First-principles data

Q: What does r2SCAN give for Sr2As6O11 (space group P1)?
A: The single-crystal elastic constant C11 is 104 GPa, the single-crystal elastic constant C12 is 30.2 GPa, the single-crystal elastic constant C13 is 24.9 GPa, the single-crystal elastic constant C22 is 61.5 GPa, the single-crystal elastic constant C23 is 16.5 GPa and the single-crystal elastic constant C33 is 47.2 GPa.

Q: What does r2SCAN with HSE06 band edges give for a missing oxygen atom in TiScSbO$_6$ (space group P$\bar{3}$1c) (Δμ at the growth limit of lowest defect ΔH$_f$) (remark: further charges may be stable)?
A: The midgap formation energy is 1.24 eV.

Task: estimate the HSE06 result for Li3CePa2Te6 (space group C2/m).
Answer: calculated bandgap energy 0.0 eV

Q: What does r2SCAN+rVV10 give for C6H9ClN2 (space group P-1)?
A: The mean Bader effective charge Q$_B$ of C is 0.22 e, the mean Bader effective charge Q$_B$ of H is 0.07 e, the mean Bader effective charge Q$_B$ of N is -0.81 e and the mean Bader effective charge Q$_B$ of Cl is -0.32 e.

Q: What does r2SCAN give for EuAu2Ge2 (space group I4/mmm)?
A: The electric field gradient V$_{zz}$ at Eu is -1.04 ×10²¹ V/m², the absolute value of eQV_zz/h at the europium nucleus is 22.7 MHz, the highest Eu NQR frequency is 6.76 MHz, the electric field gradient V$_{zz}$ at Ge is 3.41 ×10²¹ V/m² and the germanium electric field gradient (EFG) asymmetry parameter is 0.01.

Q: What does r2SCAN give for SnRuHf (space group P$\bar{6}$2m)?
A: The mean Bader effective charge Q$_B$ of Hf is 1.57 e, the mean Bader effective charge Q$_B$ of Ru is -1.42 e and the mean Bader effective charge Q$_B$ of Sn is -0.14 e.

Q: What does PET-OMAD-S (machine-learned potential) give for the (11$\bar{2}$0) surface plane of AlB2-type Zn$_2$Sc (8.6-Å-thick slab)?
A: The specific surface energy is 1.5 J/m^2.

Q: What does r2SCAN+rVV10 with HSE06 band edges give for Au(111) on top of RbTmS$_2$(0001), lattice match 2 (remark: this method failed a lab check: a barrier's change between two metals on one substrate; 4f levels left out)?
A: The Schottky barrier height for electrons is 2.90 eV and the Schottky barrier height for holes is 0.282 eV.

Q: What does PBEsol + spin-orbit coupling give for Pd6Sn2As (space group P-62m)?
A: The median phonon energy weighted by contribution to the resistivity at 77 K is 6.6 meV.

Q: What does r2SCAN give for CsRhS$_2$O$_8$ (space group P$\bar{3}$)?
A: The distance between the nearest sulfur and oxygen atoms is 1.46 Å, the distance between the nearest rhodium and oxygen atoms is 2.03 Å and the distance between the nearest cesium and oxygen atoms is 3.08 Å.

Task: estimate the r2SCAN result for bismuth(III) phosphate (space group P2$_1$/m).
Answer: formation energy from the elements -2.1 eV/atom
In the lab, BiPO4 (monoclinic, P21/c) shows a formation enthalpy of -1173 kJ/mol, or -2.026 eV/atom.

Task: estimate the r2SCAN result for NbRuGaO$_6$ (space group P2$_1$/c) (NSP calculation).
Answer: mass per unit volume 6.15 g/cm³, atomization energy per atom 5.62 eV/atom and electronic density of states at the Fermi level N(E$_F$) 0.222 per eV per atom

Task: estimate the r2SCAN+rVV10 result for IrTe2 (space group C2).
Answer: unscreened intraband plasma energy 2.98 eV, minimum unscreened ħω_p over polarizations 1.27 eV, energy of the lowest-lying plasmon 19.80 eV, solar absorptance of an opaque sample 49 %, daylight transmittance of a 10 nm film 25 % and spectral width of the hyperbolic regime 0.00 eV
In experiments on IrTe2 (P-3m1), the plasma energy is 4.84 eV (roughly, in the basal plane, at 300 K, by optical reflectance, on a single crystal).

Q: What does PBEsol give for Cu$_2$LaMg (space group Fm$\bar{3}$m) ((111) in-plane biaxial strain of +1.2%) (remark: doubtful)?
A: The strain energy is 0.254 meV/atom.

Task: estimate the r2SCAN result for Fe8Ni (space group R-3) (remark: 47% if the elements aren't told apart).
Answer: surface area fraction of the dominant form on the equilibrium crystal shape 24 %

Task: estimate the r2SCAN+U result for DyVO3 (space group Pnma).
Answer: formation energy from the elements -3.3 eV/atom

Q: What does RPBE give for Ru$_4$LaSb$_{12}$ (space group Im$\bar{3}$)?
A: The G (polycrystalline average) is 47.4 GPa, the polycrystalline Young's modulus E is 121 GPa, the polycrystalline Poisson's ratio ν is 0.272, the single-crystal elastic constant C11 is 177 GPa, the single-crystal elastic constant C12 is 44.1 GPa and the single-crystal elastic constant C13 is 44.1 GPa.
Measurements on it find a C11 of 167.6 GPa (single crystal, 77 K, ultrasound).

Task: estimate the r2SCAN result for Ga$_2$CuRh$_4$Mg (space group P4/mmm).
Answer: density of states at the Fermi level 0.52 per eV per atom

Q: What does r2SCAN+U give for V$_3$CaO$_5$ (space group P2$_1$/m)?
A: The net magnetic moment μ is 0.0 μB/atom.

Q: What does HSE06 give for a missing zirconium atom in ZrY$_2$CaO$_6$ (space group R3)?
A: The transition level ε(4+/3+) measured from the VBM is 0.80 eV, the transition level ε(4+/3+) measured down from the CBM is 5.43 eV, the transition level ε(3+/2+) measured from the VBM is 1.06 eV, the transition level ε(3+/2+) measured down from the CBM is 5.17 eV, the transition level ε(0/2−) measured from the VBM is 1.78 eV and the transition level ε(0/2−) measured down from the CBM is 4.45 eV.

Task: estimate the r2SCAN result for ordered Ge$_{0.25}$Si$_{0.75}$O$_2$ (space group P3$_2$21).
Answer: average static dielectric constant 4.8, average polar optical phonon (POP) energy 92 meV and average phonon energy ⟨ħω⟩ 66 meV

Task: estimate the r2SCAN+rVV10 with HSE06 band edges result for carbon at the phosphorus position in In$_3$CuP$_2$Te$_2$ (space group P$\bar{4}$m2).
Answer: transition level ε(0/−) measured from the VBM 0.04 eV and transition level ε(0/−) measured down from the CBM 0.76 eV

Q: What does PBEsol give for FeB-type hafnium monosilicide (+3.38% shear deformation between [010] and [100])?
A: The lowest zone-center optical phonon frequency (negative if imaginary) is 108.0 cm-1.

Task: estimate the r2SCAN result for NiCoAs$_2$ (space group P$\bar{3}$m1).
Answer: Co 3d electron count per atom (filled states) 8.0, centre of gravity of the occupied Co 3d states with respect to the Fermi energy -2.02 eV, Ni 3d electron count per atom (filled states) 8.8, centre of gravity of the occupied Ni 3d states with respect to the Fermi energy -2.52 eV, As 4s electron count per atom (filled states) 1.7 and centre of gravity of the occupied As 4s states with respect to the Fermi energy -11.86 eV

Q: What does r2SCAN give for Zn$_3$Mg$_3$La (space group P6$_3$/m)?
A: The product of resistivity and electron mean free path along the least favourable axis is 21.7 ×10⁻¹⁶ Ω m².

Q: What does r2SCAN give for Y2Pt2Zn (space group Immm)?
A: The partial DOS of Y 4d states at E$_F$ per eV and Y atom is 0.80, the partial DOS of Pt 5d states at E$_F$ per eV and Pt atom is 0.14 and the partial DOS of Zn 3d states at E$_F$ per eV and Zn atom is 0.009.

Q: What does r2SCAN+D3(BJ)-ATM give for CuAg (space group P6/mmm)?
A: The volume per atom is 16 Å³/atom.

Q: What does r2SCAN shifted to the HSE06 gap + spin-orbit coupling give for Na6Po2O (space group P-3m1)?
A: The calculated offset of the absorption onset above the band gap is 0.13 eV, the optical absorption edge at 10 μm⁻¹ (direct transitions only) is 2.52 eV, the absorption coefficient at 589 nm from direct transitions is 7.1 per μm and the ideal solar cell efficiency η (thickness L = 0.5 μm, direct absorption) is 27.9 %.

Task: estimate the PBEsol result for Ni$_6$Ge$_2$Si (space group P$\bar{6}$2m) (remark: without LO-TO splitting).
Answer: highest-frequency Γ mode without LO–TO splitting 399 cm-1

Q: What does r2SCAN give for ScRh2 (space group Fd-3m)?
A: The volume per atom is 16 Å³/atom.

Task: estimate the r2SCAN+U result for Ni$_5$Se$_4$O$_{12}$Br$_2$ (space group P$\bar{1}$).
Answer: [1$\bar{1}$0]-direction electron mass 2.4 m₀ and electron effective mass at 10° from the c axis 44 m₀

Task: estimate the r2SCAN+rVV10 with HSE06 band edges result for interstitial Se in Cd4Te3Se (space group Pmm2) (in the growth that favours it most).
Answer: formation energy (charge +2, Fermi level at VBM) 1.41 eV, formation energy (charge +1, Fermi level at VBM) 1.40 eV, formation energy (charge 0, Fermi level at VBM) 1.43 eV, formation energy (charge -1, Fermi level at VBM) 3.67 eV and formation energy (charge -2, Fermi level at VBM) 4.96 eV